DFT results

tetragonal Cu2 Pd9 Sb1 [P4/mmm, tetragonal]
functional: r²SCAN
E_form: -0.16 eV/atom

hexagonal Ge1 Ti5 [P-62m, hexagonal]
functional: OFR2
remark: doubtful: it includes the strain energy of another functional's geometry
E_form: -0.23 eV/atom

Fe3Al2 [I41/amd]
functional: r²SCAN
E_form: -0.18 eV/atom

monoclinic C8H12BrN3O3S [P21, monoclinic]
functional: r2SCAN+rVV10
E_form: -0.33 eV/atom

K2Cd(SeO4)2·2H2O [P-1]
functional: r²SCAN
E_form: -1.24 eV/atom

tetragonal Co9 Eu1 Si2 [I41/amd, tetragonal]
functional: r²SCAN
E_form: -0.14 eV/atom

monoclinic Al3 As1 Ga1 P1 Sb2 [Cm, monoclinic]
functional: PBEsol
E_form: -0.25 eV/atom

orthorhombic Ca2 Ge4 Ir1 Pt1 [Amm2, orthorhombic]
functional: r²SCAN
E_form: -0.67 eV/atom

GdIr2 [Fd-3m]
functional: revPBE+D3
E_form: -0.78 eV/atom
experimental value: formation enthalpy = -210 kJ/mol (powder, direct synthesis calorimetry)

monoclinic Br6 Pa1 Pu1 [C2/m, monoclinic]
functional: r2SCAN+rVV10
E_form: -1.73 eV/atom

Ag2InGa [R3m]
functional: r²SCAN
E_form: 0.05 eV/atom

trigonal Cu2 Eu1 Sb2 Yb1 [P-3m1, trigonal]
functional: r²SCAN
E_form: -0.81 eV/atom

monoclinic Ag2 Au1 Ba8 Rh1 [P2/m, monoclinic]
functional: r²SCAN
E_form: -0.29 eV/atom

CeAg2Se3 [P21/m]
functional: r2SCAN+rVV10
E_form: -0.95 eV/atom

monoclinic Ba2 O18 Te3 V4 [C2/c, monoclinic]
functional: HSE06
E_form: -2.13 eV/atom

tetragonal Ba1 Mn2 O5 Y1 [P4/mmm, tetragonal]
functional: r²SCAN
E_form: -2.82 eV/atom

tetragonal Cd1 Cl6 Mg1 Mn1 [P42nm, tetragonal]
functional: r2SCAN+U
E_form: -1.69 eV/atom

hexagonal Ge2 Sb1 Ti3 Zr3 [P-62m, hexagonal]
functional: r²SCAN
E_form: -0.76 eV/atom

V4O3F9 [P1]
functional: r2SCAN+U
E_form: -2.96 eV/atom

trigonal Br3 Hf2 I1 Mg2 Te4 [P3m1, trigonal]
functional: r2SCAN+D4
E_form: -1.28 eV/atom

tetragonal Pt1 Rh1 Sc2 [P4/mmm, tetragonal]
functional: r²SCAN
E_form: -1.21 eV/atom

TiIrRuCu [Pmmm]
functional: HSE06
remark: doubtful: it includes the strain energy of another functional's geometry
E_form: -0.39 eV/atom

Sr3Nb4O8Te [P21/m]
functional: r²SCAN
E_form: -2.75 eV/atom

cubic Al11 Cu5 Li16 [F-43m, cubic]
functional: PBEsol
E_form: -0.20 eV/atom